{"formula": "Rb3GeO3", "sg": "C2/m", "xc": "r2SCAN", "total magnetic moment per atom [Bohr magnetons per atom]": 0.00}
{"formula": "Bi5SbTe9", "sg": "Cm", "case": "sheet, 1 layer", "xc": "PBE+D3(BJ)", "cleaving energy [J m⁻²]": 0.44}
{"formula": "ZnThTeO6", "sg": "P-31c, #163", "xc": "HSE06", "total magnetic moment per atom [Bohr magnetons per atom]": 0.00}
{"formula": "t-LiMnO2", "xc": "r2SCAN+U", "mass density [g cm⁻³]": 4.22, "expt.": "LiMnO2 (orthorhombic, Pmmn): density 4.2 g/cm³"}
{"formula": "K2Sn2BiAs", "sg": "Pmn2_1, #31", "xc": "r2SCAN", "calculated minimum direct band gap [eV]": 0.47}
{"formula": "Tb2Rh3Ge5", "sg": "Ibam, #72", "xc": "r2SCAN", "remark": "4f moments left out; the magnetic order is undecided", "site magnetic moment (max.) [Bohr magnetons]": 0.08, "saturation magnetization [T]": 0.01, "absolute spin polarisation at the Fermi level [%]": 8, "energy of the lowest non-ferromagnetic order relative to the ferromagnetic state [meV per magnetic atom]": 0.0}
{"formula": "alpha-NiS", "case": "at 15 GPa", "xc": "PBEsol", "density of states N(E) averaged over approximately EF ± 0.2 eV [states/eV per atom]": 0.557, "mean magnitude of the group velocity on the Fermi surface [10⁵ m/s]": 3.814, "Drude plasma energy ħω_p averaged over directions [eV]": 4.819, "basal-plane Drude plasma energy ħω_p [eV]": 4.178, "bare c-axis plasma frequency ωp,c [eV]": 5.896, "direction-averaged ρλ [10⁻¹⁶ Ω m²]": 10.19}
{"formula": "AgO", "sg": "R-3", "xc": "r2SCAN", "remark": "the magnetic order is undecided", "site magnetic moment (max.) [Bohr magnetons]": 0.10, "saturation magnetization [T]": 0.02, "absolute spin polarisation at the Fermi level [%]": 15, "energy of the lowest non-ferromagnetic order relative to the ferromagnetic state [meV per magnetic atom]": 0.0}
{"formula": "CsNaH2", "sg": "P4/nmm", "xc": "r2SCAN", "enthalpy of formation [eV/atom]": -0.27}
{"formula": "Cs4Au7Sn2", "sg": "R-3m, #166", "xc": "r2SCAN", "mass density [g cm⁻³]": 8.69, "formation energy with respect to competing phases [meV/atom]": -45, "cohesive energy (E_coh) [eV/atom]": 2.98, "DOS at the Fermi level [per eV per atom]": 0.24}
{"formula": "Be3SiO5", "sg": "Cmc2_1, #36", "xc": "r2SCAN", "B0 [GPa]": 179}
{"formula": "Ca–S pair in GaN", "xc": "VASP (PBE+U)", "trap energy ET − EV [eV]": 0.5630, "activation energy for hole capture [eV]": 0.0162, "log₁₀ of the hole capture coefficient Cp [cm³/s]": -6.67, "emission energy [eV]": 2.31}
{"formula": "Fe3O2(PO4)(OH)", "sg": "P1, #1", "xc": "r2SCAN+U+rVV10", "mass density [g cm⁻³]": 4.03, "formation energy with respect to competing phases [meV/atom]": 61}
{"formula": "MgPtO3", "sg": "R3c, #161", "xc": "r2SCAN", "mass density [g cm⁻³]": 8.46, "formation energy with respect to competing phases [meV/atom]": 21, "cohesive energy (E_coh) [eV/atom]": 4.76}
{"formula": "YScAlN3", "sg": "C2/m, #12", "case": "at 3 GPa", "xc": "LDA", "calculated lowest direct band-gap energy E_dir [eV]": 1.033}
{"formula": "GaBP2", "sg": "R3m", "xc": "LDA", "volume [A^3/atom]": 15.3}
{"formula": "fluorite CdF2", "case": "+2.25% biaxial strain in the (001) plane, other dimensions held", "xc": "GW (G0W0@PBE)", "calculated lowest direct band-gap energy E_dir [eV]": 5.980, "expt.": "unstrained CdF2 (Fm-3m): smallest direct gap 8.4 eV"}
{"formula": "LiMnPO4·6H2O", "sg": "R3", "case": "compare: mixture", "xc": "RPBE against the same mixture", "E_RPBE(compound) − E_RPBE(competing-phase mixture) [meV/atom]": 43}
{"formula": "Ti2WS8", "sg": "Pm, #6", "xc": "r2SCAN+rVV10", "enthalpy of formation [eV/atom]": -1.07}
{"formula": "cubic ZnS", "case": "+3% biaxial strain in the (001) plane", "xc": "PBEsol", "remark": "without LO-TO splitting", "highest phonon wavenumber at q = 0 (without LO–TO splitting) [cm⁻¹]": 270, "expt.": "unstrained ZnS (F-43m): highest zone-centre phonon 276.9 cm⁻¹ (inelastic neutron scattering at room temperature)"}
{"formula": "CoAuAl2", "sg": "Fm-3m, #225", "case": "on the lattice of CoCuAl2", "xc": "PBE", "total magnetic moment per atom [Bohr magnetons per atom]": 0.00}
{"formula": "Ir3Si", "sg": "Pm-3m", "xc": "AM05", "remark": "without LO-TO splitting", "highest phonon wavenumber at q = 0 (without LO–TO splitting) [cm⁻¹]": 219}
{"formula": "rhombohedral YOF", "xc": "PBEsol", "B0 [GPa]": 144}
{"formula": "Tl7Mn2F11", "sg": "Pmm2, #25", "xc": "r2SCAN+U", "mass density [g cm⁻³]": 7.90, "formation energy with respect to competing phases [meV/atom]": 13}